Computed values

We ran r2SCAN on SrRh₂Zn₅ (Immm) and found that its volume is 19 Å³ per atom.
We ran r2SCAN on Na5Ca2Al(PO4)4 (Cc) and found that its volume is 13 Å³ per atom. Measurements on it find a volume of 12.64 Å³/atom (diffraction).
We ran r2SCAN on MgNbPd₂ (P4/mmm) and found that its volume is 16 Å³ per atom.
When ST12 Ge (+3% biaxial strain in the (001) plane) is calculated with SevenNet-0 (machine-learned potential), the volume is 22 Å³ per atom. Measurements on unstrained Ge (P43212) find a volume of 20.45 Å³/atom (diffraction).